Simulation summary

compound	space group	case	experimental value	method	remark	result
sodium strontium aluminum arsenide NaSr2AlAs3	C2/m	-	-	r2SCAN+rVV10 shifted to the HSE06 gap	-	computed absorption onset energy minus bandgap 1.04 eV; direct absorption onset at α = 10 μm⁻¹ 2.68 eV; direct absorption coefficient at 589 nm 3.4 per μm; ideal solar cell efficiency η (thickness L = 0.5 μm, direct absorption) 9.3 %
magnesium nickel oxide Mg6NiO8	Fm-3m	-	-	AMSET without the carriers' screening of phonons (r2SCAN's bands fitted to HSE06's, with spin-orbit coupling)	-	relative contribution of polar optical phonons to electron scattering in the pure crystal at 600 K 99 %; best-to-worst-axis S²σ ratio at 600 K from AMSET, at the electron concentration that maximizes the best-axis S²σ 1.0; maximum n-type power factor along the best axis at 600 K (AMSET) 4.3 μW/(cm K²); n-type electrical conductivity from AMSET at a carrier density of 10¹⁹ cm⁻³ and T = 600 K 8 S/cm; AMSET carrier mobility at an n-type doping level of 10¹⁹ cm⁻³ and T = 600 K 5 cm²/Vs
Ti2GaC(0001) [P63/mmc] deposited on MgAs4(100) [P41212]	-	-	-	r2SCAN+rVV10	-	smallest cross-interface atomic separation 2.44 Å
lanthanum phosphide LaP2	Cc	-	-	GW (G₀W₀@r2SCAN)	-	computed bandgap 0.96 eV
ScZn4Al	C2/m	-	-	r2SCAN meta-GGA	-	ħω_p (intraband, unscreened) 5.91 eV; smallest principal Drude plasma energy ħω_p 5.32 eV; energy of the lowest-lying plasmon 13.93 eV; localized surface plasmon resonance quality factor −ε1/ε2 at 633 nm 0.13; solar absorptivity of the opaque material 36 %; T_vis of a 10 nm film 18 %
ZrSeS	P3m1	-	-	r2SCAN and r2SCAN+rVV10	signs depend on the cell's orientation	lattice-mediated part of the Pockels coefficient r51 -3.56 pm/V; lattice-mediated part of the Pockels coefficient r22 -0.97 pm/V; lattice-mediated part of the Pockels coefficient r33 -0.81 pm/V; lattice-mediated part of the Pockels coefficient r13 0.68 pm/V
Te(10-10) [P3121]/GeSe(100) [Pnma] heterojunction	-	-	-	r2SCAN+rVV10 with HSE06 band edges	-	valence band discontinuity ΔEv (positive if higher in Te) 0.337 eV; conduction band discontinuity ΔEc (positive if higher in Te) -0.583 eV
ZnFe2GeN4	Pc	-	-	r2SCAN meta-GGA	-	E_form -0.19 eV/atom
CaIrPdGa2	P4/nmm	-	-	r2SCAN meta-GGA	-	450 nm reflectance 54 %; 550 nm reflectance 60 %; 633 nm reflectance 65 %; 650 nm reflectance 65 %
magnesium mercury telluride Mg2HgTe3	Imm2	(100) facet	-	r2SCAN+rVV10	-	surface energy σ 0.40 J m-2
GeOF2	Pnna	n-type carriers	-	r2SCAN + SOC	-	thermopower at 900 K for a doping level of 1e+18 cm⁻³ -577 uV/K; thermopower at 900 K for a doping level of 1e+19 cm⁻³ -380 uV/K; thermopower at 900 K for a doping level of 1e+20 cm⁻³ -192 uV/K
titanium nickel germanide Ti2NiGe2	P21/m	-	-	r2SCAN meta-GGA	-	cell volume per atom 14.7 Å^3/atom
MgCrSi2O6	C2/c	-	-	HSE06 hybrid DFT	-	size of the largest magnetic moment inside any chromium atomic sphere 3.14 Bohr magnetons
SnSi4C5	R3m	-	-	DFT (PBEsol)	-	harmonic average of the effective mass of holes over crystal directions 0.589 mₑ; G_VRH 151.2 GPa; Young's modulus (Voigt–Reuss–Hill average) 361.4 GPa; elastic stiffness c11 425.5 GPa; elastic stiffness c12 93.45 GPa
Li(110) [Im-3m] deposited on NiSi(001) [Pnma]	-	-	-	r2SCAN+rVV10	-	work of separation per unit area 2.53 J m-2; smallest cross-interface atomic separation 2.47 Å; ΔΦ (Li relative to NiSi) -1.36 eV
GeSiCSn	I212121	+1% uniaxial strain along [010]	-	HSE06 hybrid DFT	-	computed Eg^dir 1.440 eV; harmonic average of the effective mass of holes over crystal directions 0.533 mₑ; strain-induced change in total energy 0.863 meV per atom; uniaxial stress (tension positive) 1.584 GPa
lanthanum yttrium gallium oxide LaYGa2O6	Pmc21	-	-	r2SCAN shifted to the HSE06 gap	-	refractive index at 589 nm for light polarized along a 2.04; real part of the refractive index for E ∥ b at 589 nm 2.06; refractive index nc at 589 nm 2.05
Bi2Se2Te	Immm	-	Bi2Se2Te (R-3m): volume = 29.43 Å³/atom (diffraction)	DFT-LDA	-	cell volume per atom 31.8 Å^3/atom
barium copper antimonide Ba2CuSb3	Fmmm	-	-	r2SCAN+rVV10	-	mean imaginary dielectric constant ε₂ due to interband transitions at wavelengths of 800 to 2500 nm 15
lithium yttrium osmium oxide LiY2OsO6	P21/c	-	-	r2SCAN meta-GGA	-	electron m* at 25° relative to [101] 3.0 mₑ; me*[010] 5.0 mₑ; electron m* at 10° relative to [10−1] 7.1 mₑ
triclinic ZnMoO4	-	-	-	r2SCAN meta-GGA	-	bulk modulus B0 73 GPa
strontium cobalt niobium oxide Sr3Co2NbO9	C2	-	-	r2SCAN+U and HSE06	-	46 component of the elastic stiffness tensor in Voigt notation -19.7 GPa
Cd5Se4S	P3m1	S-site As (AsS)	-	the study of a defect (r2SCAN+rVV10, along one configuration coordinate)	-	full width at half maximum of the defect emission at 300 K 0.33 eV; HR factor of the defect 17.4
P21/c Pt5Se4(001) on I41/amd Sn(100)	-	-	-	r2SCAN+rVV10	-	work of separation per unit area 1.18 J m-2; smallest cross-interface atomic separation 2.72 Å; ΔΦ (Pt5Se4 relative to Sn) 1.24 eV